Calculated properties

Mg5O4(OH)F in No. 164; HSE06; calculated band gap: 2.93 eV
NaSrAs in P-62m; HSE06; calculated band gap: 1.55 eV
NbTaAl in No. 194; HSE06; calculated band gap: 0.00 eV
CuV2O6 in No. 15; HSE06; calculated band gap: 3.57 eV
WV3S4Te4 in No. 187; LDA; calculated band gap: 0.00 eV
KAuS2O8 in No. 2; GW (G0W0 from HSE06); calculated band gap: 5.48 eV
Tb2GeTaN5 in No. 36; HSE06 (remark: 4f levels left out); calculated band gap: 1.08 eV
CsGdS2 in No. 166; HSE06; calculated band gap: 2.75 eV
Sr3Al2P4 in No. 15; r2SCAN+rVV10; calculated band gap: 1.57 eV
Ca2MnTaO6 in P-1; r2SCAN+U; calculated band gap: 1.46 eV
Al2WN4 in No. 7; r²SCAN; calculated band gap: 2.81 eV
Fr3RuH7 in No. 42; HSE06; calculated band gap: 3.40 eV
SrCuSF in No. 129, (100) face, 17.5 Å slab; r²SCAN; calculated band gap: 1.88 eV [experimental value: bulk SrCuSF (P4/nmm): band gap 3.1 eV]
HgPdRh2O6 in No. 65; HSE06; calculated band gap: 0.00 eV
CaPtIn in P-62m; r²SCAN; calculated band gap: 0.00 eV
Ag2PbTe3 in Imm2; PBEsol+D3(BJ); calculated band gap: 0.00 eV
Mg2GaPN4 in Pmn21; M05; calculated band gap: 5.26 eV
Pb2MnSnCl8 in P2/m; r2SCAN+U+rVV10; calculated band gap: 3.18 eV
BaV8O21 in No. 2; HSE06; calculated band gap: 2.52 eV
Bi2Ti4O11 in No. 12, biaxial ε_∥ = -2%, (001) plane; HSE06; calculated band gap: 3.62 eV [experimental value: unstrained Bi2Ti4O11 (monoclinic, C2/c): optical gap 3.24 eV (powder, UV-Vis diffuse reflectance)]
CdS in No. 186; GW (G0W0 from r2SCAN); calculated band gap: 2.43 eV [experimental value: CdS (hexagonal (greenockite)): band gap 2.42 eV (direct)]
FrMoBr6 in No. 15; HSE06; calculated band gap: 0.91 eV
TiTaMoIr in No. 216; HSE06; calculated band gap: 0.00 eV
CsSrF3 in No. 167; evGW0@PBEsol; calculated band gap: 10.24 eV